First-principles data

compound	space group	system	lab value	theory	remark	result
IrGa2	No. 189	neutral missing gallium atom (v_Ga) (13-fold site), cell size N_atoms = 27	-	GGA-PBEsol	-	DOS near E_F (about ±0.4 eV) 0.336 states/eV per atom
Cs2RhAgH6	No. 164	-	-	r²SCAN	-	energy above the ground-state hull 0.0 meV/atom; E_coh per atom 2.67 eV per atom; mass density 4.44 g cm⁻³
Pb2DyUS6	No. 146	-	-	r2SCAN+rVV10	-	E_form -1.38 eV per atom
Bi3SbSe6	No. 11	-	-	r2SCAN+rVV10	-	mean Bader atomic volume of bismuth 24.4 Å^3; mean Bader atomic volume of antimony 24.7 Å^3; mean Bader atomic volume of selenium 32.4 Å^3
β-RbCuC2	-	-	volume = 24.47 Å³/atom (diffraction)	GGA-PBEsol	-	V/N 24.4 Å^3/atom
CoNi5	C2/m	-	-	MEAM (force field)	-	G_VRH 93.10 GPa; Young's modulus (Voigt–Reuss–Hill average) 241.0 GPa; ν_H 0.294; isotropic aggregate V_P 5.992 km s⁻¹; S-wave velocity of the polycrystalline material 3.236 km s⁻¹; Debye temperature (elastic) 483.9 K
AlV3O9	No. 15	fluorine on the oxygen site (F_O), 8f position, fractional coordinates 0.17, 0.04, 0.85, synthesis conditions most favouring the defect	-	r2SCAN with HSE06 band edges	further charges may be stable	ΔH_f (E_F = E_VBM + E_g/2) 0.18 eV
Ti8Nb2CrSb5	I422	-	-	r²SCAN	-	V_zz(Ti) -2.41 ×10²¹ V/m²; electric field gradient asymmetry η at the titanium nucleus 0.10; magnitude of the Ti quadrupole coupling constant 14.4 MHz; highest ν_NQR(Ti) 3.08 MHz; V_zz(Nb) -4.44 ×10²¹ V/m²; electric field gradient asymmetry η at the niobium nucleus 0.30
2H-MoS2	-	interstitial sulfur (S_i), Δμ at the growth limit of lowest defect ΔH_f	-	r2SCAN+rVV10 with HSE06 band edges	further charges may be stable; The perfect crystal gains by a distortion that a defect or a carrier set off in another calculation, so it is probably unstable at 0 K, and these numbers are for the undistorted form	ΔE_f(q = 0) with the Fermi energy at the VBM 2.72 eV; ΔE_f(q = -1) with the Fermi energy at the VBM 4.36 eV
LiBaAgVSe4	No. 82	-	-	MGGAC	-	magnetic moment 0.13 μB per atom
KTi2S4	No. 11	-	-	r²SCAN	the magnetic order is undecided	maximum on-site magnetic moment 0.40 Bohr magnetons; saturation magnetization 0.07 T; spin polarization ratio at the Fermi energy (absolute value) 90 %; lowest energy among non-FM spin configurations, referenced to FM 0.0 meV per magnetic atom
NiAs2O4	P42/mbc	-	-	r2SCAN+U	-	mass density 4.70 g cm⁻³; energy relative to the most stable decomposition products -39 meV/atom